With DFT (r2SCAN), we obtain for BaPdZn₂ in R-3m, rhombohedral (on the lattice of BaCuZn2) a lowest zone-center optical phonon frequency (negative if imaginary) of 51.72 cm^-1.
Calculations on Mo₂CuGa in Pmmm, orthorhombic (on the lattice of V2CuGa) with hybrid DFT (HSE06) (remark: doubtful) yield a lowest zone-center optical phonon frequency (negative if imaginary) of 58.89 cm^-1.
With PET-OMAD-S (machine-learned potential), we obtain for LaYPS in R3m, rhombohedral a lowest zone-center optical phonon frequency (negative if imaginary) of 114.9 cm^-1.
Experimentally, unstrained SnS (Pnma) has a thermal conductivity of 2.42 W/(m K) (single crystal, 300 K, light flash and DSC). With DFT (PBEsol), we obtain for α-SnS (+2.4% biaxial strain in the (010) plane) (remark: doubtful: it relaxed to a cell whose proportions differ from the given one's by over 8%) a lowest zone-center optical phonon frequency (negative if imaginary) of 35.21 cm^-1, a κl,avg (300 K) of 1.884 W m⁻¹ K⁻¹ and an average lattice thermal conductivity of the isotopically pure crystal at 300 K of 1.917 W m⁻¹ K⁻¹.
Calculations on Sc8Zr2ZnIn in I4/mmm with hybrid DFT (HSE06) yield a lowest zone-center optical phonon frequency (negative if imaginary) of 75.39 cm^-1.
Calculations on TaAgZnIn in P4mm, tetragonal with hybrid DFT (HSE06) yield a lowest zone-center optical phonon frequency (negative if imaginary) of 76.24 cm^-1.
Calculations on N₂O in Pnma, orthorhombic (at 2 GPa) with r2SCAN+D3(BJ) yield a lowest zone-center optical phonon frequency (negative if imaginary) of 35.87 cm^-1.
Calculations on Zn3STe2 in C222 with DFT (PBEsol) yield a lowest zone-center optical phonon frequency (negative if imaginary) of 43.59 cm^-1, a κl,avg (300 K) of 3.267 W m⁻¹ K⁻¹ and an average lattice thermal conductivity of the isotopically pure crystal at 300 K of 3.304 W m⁻¹ K⁻¹.
With SevenNet-l3i5 (machine-learned potential), we obtain for TiMnPt₂ in I4/mmm, tetragonal a lowest zone-center optical phonon frequency (negative if imaginary) of 79.90 cm^-1.
With DFT (r2SCAN), we obtain for MgPt₂Sn in I4/mmm, tetragonal a lowest zone-center optical phonon frequency (negative if imaginary) of 64.75 cm^-1.
Calculations on CaAlSiN3 in P21 with DFT (PBEsol) yield a lowest zone-center optical phonon frequency (negative if imaginary) of 178.0 cm^-1, a mean high-frequency relative permittivity of 4.771 and an isotropically averaged refractive index n(λ → ∞) of 2.184.
With SevenNet-0 (machine-learned potential), we obtain for HfTiNbPd in P4mm (remark: doubtful: it relaxed to a cell whose proportions differ from the given one's by over 8%) a lowest zone-center optical phonon frequency (negative if imaginary) of 81.72 cm^-1.